Simulation summary

With r2SCAN+rVV10, we obtain for tetragonal copper zinc bromide CuZnBr4 (I-4, #82) a net moment of 0.17 μB/atom. With PBE0, we obtain for rhombohedral BiAl(BO3)2 (R-3, #148) a net moment of 0.00 μB/atom. Calculations on triclinic copper cadmium vanadium oxide CuCd2V2O8 (P-1, #2) with r2SCAN yield a net moment of 0.00 μB/atom. Calculations on MoSn2 (P6222) with r2SCAN yield a net moment of 0.00 μB/atom. With r2SCAN, we obtain for monoclinic potassium silver fluoride K3AgF7 (Cm, #8) a net moment of 0.09 μB/atom. With PBEsol, we obtain for tetragonal PtCoCu2 intermetallic (I-4m2, #119) a net moment of 0.52 μB/atom. With r2SCAN, we obtain for orthorhombic FeCo2Pd2Pt intermetallic (Amm2, #38) a net moment of 1.33 μB/atom. Calculations on RbFeF4 (P4/mbm) with r2SCAN+U yield a net moment of 0.00 μB/atom. With r2SCAN, we obtain for YbPo (Fm-3m) a net moment of 0.00 μB/atom. Calculations on monoclinic thallium nickel neptunium oxide Tl2NiNp3O12 (C2/m, #12) with r2SCAN yield a net moment of 0.17 μB/atom. Calculations on triclinic zirconium niobium tungsten nitride ZrNbWN5 (P-1, #2) with r2SCAN yield a net moment of 0.00 μB/atom. Calculations on hexagonal lanthanum chromium germanide LaCrGe3 (P63/mmc, #194) with r2SCAN yield a net moment of 0.00 μB/atom. As measured, it has a saturation moment per atom of 0.25 μB (hexagonal).